DFT results

1. Cl6Fr2Mn (space group Fm-3m): r2SCAN+U+rVV10 mean-field critical temperature 3.3 K, θCW -10 K, spin-wave bandwidth 1.1 meV, spin-wave velocity along the fastest direction 0.89 km/s
2. B4CeO12V3 (space group R32): r2SCAN+U energy above the convex hull 19 meV per atom, volumetric mass density 4.27 g/cc
3. CrPt9Ta2 (space group P4/mmm): r2SCAN Ta local moment 0.08 μ_B, Cr local moment 3.59 μ_B
4. Ba2MgBiAs (space group Cmc21), at 600 K: r2SCAN+rVV10 lattice contribution to the thermal conductivity parallel to a 1.4 W/mK, lattice thermal conductivity κl in the b direction 0.63 W/mK, lattice thermal conductivity κl in the c direction 0.95 W/mK
5. Sr5TeSe4 (space group I4/m), at 300 K: r2SCAN+rVV10 cubic anharmonic force as a percentage of the harmonic force at classical thermal displacements 19, percent of heat-carrying phonon scattering due to four-phonon processes 14, 100 × κC/(κP + κC) 3
6. L12 FeNi3: LDA magnetic moment per atom 1.2 Bohr magnetons per atom; vs observed: saturation moment per atom = 1.183 μB (magnetic induction)
7. gadolinium oxybromide (space group P4/nmm): SevenNet-0 (machine-learned potential) heat of formation -2.1 eV atom⁻¹
8. carbon dioxide (space group Cc): PBEsol average volume per atom 8 Å^3/atom; vs observed: CO2 (Pa-3): volume = 14.82 Å³/atom (150 K, diffraction)
9. Y2Ti3Si4 (space group P21/c): r2SCAN ρ × λ (worst axis) 30.2 ×10⁻¹⁶ Ω m², charge-current spin polarization Pj 27 %
10. Br6CaLi2Mg (space group R3): PBEsol Debye temperature derived from elastic moduli 214.3 K
11. chalcopyrite CuAlTe2(110)/tetragonal CuInSe2(110) heterostructure, coincidence cell 3: HSE06 (remark: this method missed its lab check) valence band offset ΔEv (positive if lower in the substrate) 0.21 eV, conduction band offset ΔEc (positive if lower in the substrate) 1.58 eV
12. La2PtRhSi4 (space group Amm2): r2SCAN ρ × λ (worst axis) 24.1 ×10⁻¹⁶ Ω m², charge-current spin polarization Pj 27 %
13. PuMo2Si2C (space group P4/mmm): r2SCAN main component Vzz of the EFG tensor at Mo 16.4 ×10²¹ V/m², quadrupole asymmetry parameter for molybdenum 0.67, Mo NQCC (absolute value) 8.71 MHz, highest Mo NQR frequency 2.44 MHz, main component Vzz of the EFG tensor at Si 1.22 ×10²¹ V/m², quadrupole asymmetry parameter for silicon 0.00
14. CsCl-type CdLu(110) surface (space group Pm-3m), 15.3 Å thick: HSE06 D(E) averaged from about 0.2 eV below to about 0.2 eV above EF 0.741 states/eV per atom
15. tetraindium triselenide (space group Pnnm), CB electrons: r2SCAN + spin-orbit coupling (remark: The undoped crystal's own electrons and holes change the coefficient by 10 μV/K or more up to 10¹⁸ per cm³ at 600 K and up to 10¹⁹ at 900 K, and the second set's often at heavier doping and lower temperature too. Those values hang on the gap, and on giving electrons and holes the same relaxation time. r2SCAN usually makes a gap too narrow. HSE06 gives these bands a gap of 0.59 eV) Seebeck coefficient at 600 K and a carrier concentration of 1e+18 cm⁻³ -349 uV/K, Seebeck coefficient at 600 K and a carrier concentration of 1e+19 cm⁻³ -195 uV/K, Seebeck coefficient at 600 K and a carrier concentration of 1e+20 cm⁻³ -95 uV/K
16. Cu2LaO4 (space group I4_1/a): r2SCAN heat of formation -1.9 eV atom⁻¹
17. Cu3Mo13 (space group Amm2): MACE-MPA-0 (machine-learned potential) Voigt–Reuss–Hill shear modulus 68.99 GPa, polycrystalline Young's modulus (Hill) 187.8 GPa, Hill-averaged Poisson ratio 0.361, polycrystalline P-wave velocity 5.684 km/s, isotropic aggregate VS 2.649 km/s, Debye temperature derived from elastic moduli 358.7 K
18. Li2O12P3Ti2 (space group Pbcn): HSE06 largest absolute integrated magnetization in any Ti atomic sphere 0.37 μ_B
19. La12MgIn3 (space group P4/mmm), (001) surface, ending in 2 La over LaIn, 2 La, LaIn, 2 La and LaIn and, on the other side, ending in LaMg over 2 La: r2SCAN mean surface energy γ 0.76 J/m2, mean tensile surface stress τ (in-plane average) 0.4 N/m
20. MnRh4 (space group I4/m): r2SCAN bulk modulus K 229 GPa
21. Mg2AuAg (space group Fm-3m), Cd substituting for Au, 1 in 16: r2SCAN+D3(BJ) (remark: doubtful) ΔE_sub 1.2 eV
22. HoOCl (space group P4/nmm), at 600 K: r2SCAN median heat-carrier speed in the least thermally conductive direction 1.4 km/s, median τph (heat carriers, lowest-κ direction) 1.4 ps
23. F6MnSnZn (space group P-31c): r2SCAN+U (remark: without LO-TO splitting) highest optical phonon frequency at Γ 434 cm⁻¹
24. F2O3Te2 (space group P-1), p-type carriers: r2SCAN + spin-orbit coupling maximum PF/τ at 300 K 21 ×10¹⁰ W/(m K² s), maximum PF/τ at 600 K 32 ×10¹⁰ W/(m K² s), maximum PF/τ at 900 K 33 ×10¹⁰ W/(m K² s)
25. zinc-blende ZnS (space group F-43m): Stillinger-Weber (force field) average volume per atom 20 Å^3/atom; vs observed: volume = 19.78 Å³/atom (diffraction)
26. Se2Te (space group R-3m), 2D slab, layer number N = 1: MGGAC VBM depth below vacuum 5.9 eV
27. CoLa8PtRh2 (space group P2/m): r2SCAN main component Vzz of the EFG tensor at Co -8.27 ×10²¹ V/m², quadrupole asymmetry parameter for cobalt 0.32, Co NQCC (absolute value) 84.0 MHz, highest Co NQR frequency 17.8 MHz, main component Vzz of the EFG tensor at Rh -11.6 ×10²¹ V/m², quadrupole asymmetry parameter for rhodium 0.84
28. CaLi2S4Zr (space group P2/m): r2SCAN energy spacing of the two uppermost valence bands 0.00 eV
29. Tl/Ge(111) interface: r2SCAN with HSE06 band edges ΦBn 0.61 eV, ΦBp 0.04 eV
30. VPtGa (space group P-62m): PBEsol D(E) averaged from about 0.2 eV below to about 0.2 eV above EF 0.977 states/eV per atom, spin polarisation in the vicinity of the Fermi level 19.34 %, Voigt–Reuss–Hill shear modulus 68.78 GPa, polycrystalline Young's modulus (Hill) 185.3 GPa, elastic modulus C11 312.6 GPa, elastic modulus C12 200.4 GPa
31. B12CaY (space group Fm-3m): r2SCAN real dielectric function ε1(633 nm) 4.4, imaginary part of the dielectric function at 633 nm 1.0
32. Ag2Pd15Y2 (space group R-3m): r2SCAN average net Bader charge per Y atom 1.91 e, average net Bader charge per Pd atom -0.27 e, average net Bader charge per Ag atom 0.11 e